First-principles data

La$_{6}$YPd$_{3}$ in No. 186 by DFT (PBE) → density 6.78 g/cm³, energy above competing phases 1 meV/atom, cohesive energy 4.60 eV/atom, states at Fermi level 1.23 per eV per atom
GaPSeS$_{3}$ in No. 1 by DD-RSH-CAM with spin-orbit coupling → calculated excess of the least direct gap over the band gap by DD-RSH-CAM 0.46 eV
BaSrCl4 in P4/mmm by DFT (PBE) → mean electron effective mass 0.49 electron masses
InGaSe2, sheet, two layers, turned 180°, Se over a hollow by PBE+D3 → binding energy of the two layers 0.273 J/m²
As$_{4}$Se$_{5}$I$_{2}$ in No. 166 by r2SCAN+rVV10 → volume 26 Å³ per atom
ordered Sn$_{0.875}$Si$_{0.125}$ in No. 215 by DFT (PBE) → volume 34 Å³ per atom
hexagonal cadmium selenide by DFT (PBE) → volume 30 Å³ per atom [measured: volume 28.05 Å³/atom (diffraction)]
ordered Sn$_{0.25}$Si$_{0.75}$ in No. 115, -0.75% biaxial strain in the (001) plane by r2SCAN meta-GGA → volume 23 Å³ per atom
RbVF$_{3}$ in No. 186 by r2SCAN+U → density 3.85 g/cm³, energy above competing phases 88 meV/atom
HfSnSe$_{2}$Te$_{2}$ in No. 6, two-dimensional (2D) nanosheet, 2 layers by PBE+D3(BJ) → cleavage energy 0.4 J/m²
aluminium oxybromide in No. 29 by DFT (PBE) → net magnetic moment 0.0 μB per atom
Lu$_{7}$Ru$_{2}$Te$_{2}$ in No. 44, no spin by r2SCAN meta-GGA → density 10.26 g/cm³, cohesive energy 5.08 eV/atom, states at Fermi level 0.711 per eV per atom
TiTcO4 in Cmmm by r2SCAN+U → energy above competing phases 11 meV/atom
CsFeVO$_{4}$ in No. 82 by DFT (PBE) → calculated band gap 0.0 eV
ordered Sn$_{0.5}$Ge$_{0.5}$S(010) surface in No. 8, 3.9 Å film by HSE06@PBE → calculated band gap 1.8 eV
TiRe2O6 in C2/m by r2SCAN meta-GGA → density 9.15 g/cm³, energy above competing phases 44 meV/atom, cohesive energy 6.25 eV/atom